r²SCAN run on Ca1 Ni3 Se4 (P2/m, monoclinic) finished: atomic volume = 18.6 Å³/atom
r²SCAN run on Ge4 Li4 Sm3 (Immm, orthorhombic) finished: atomic volume = 19.6 Å³/atom; vs experiment: volume = 19.51 Å³/atom (200 K, diffraction)
r²SCAN run on Ca2 Ni2 Zn1 (C2/m, monoclinic) finished: atomic volume = 18.9 Å³/atom
GGA-PBEsol run on Cs2 Se3 Ti1 (Cmcm, orthorhombic), +1% biaxial strain in the (010) plane finished: atomic volume = 34.1 Å³/atom
r2SCAN+rVV10 run on Al1 Cs2 Mn1 Te4 (Fddd, orthorhombic) finished: atomic volume = 38.5 Å³/atom
r²SCAN run on La2Ru2Ga3 (P-1) finished: atomic volume = 20.4 Å³/atom
r²SCAN run on Pd1 Rh7 (Fm-3m, cubic) finished: atomic volume = 13.9 Å³/atom
r²SCAN run on La2AuGe2 (C2/m) finished: atomic volume = 25.3 Å³/atom
rVV10 run on ZnMoO4 (C2/c) finished: atomic volume = 12.3 Å³/atom; vs experiment: ZnMoO4 (P-1): volume = 14.27 Å³/atom (diffraction)
r²SCAN run on KIF4 (I4/mcm) finished: atomic volume = 19.0 Å³/atom
r2SCAN0 run on Bi1 Ge1 O5 Sb1 (Cm, monoclinic), +1.6% uniaxial strain along [001] finished: atomic volume = 14.5 Å³/atom
SevenNet-l3i5 (machine-learned potential) run on NbRu3O8 (C2/m), +1% biaxial strain in the (001) plane finished: atomic volume = 11.2 Å³/atom
r²SCAN run on Al2 Ga1 N3 (Imm2, orthorhombic), at 9 GPa finished: atomic volume = 10.3 Å³/atom
B1WC run on Al1 Ir1 Sr1 Ti1 (F-43m, cubic) finished: atomic volume = 17.6 Å³/atom
r²SCAN run on As2 Cs2 In2 O7 (Imm2, orthorhombic) finished: atomic volume = 22.8 Å³/atom
LDA run on As3 Ga1 In3 Sb1 (Amm2, orthorhombic) finished: atomic volume = 27.6 Å³/atom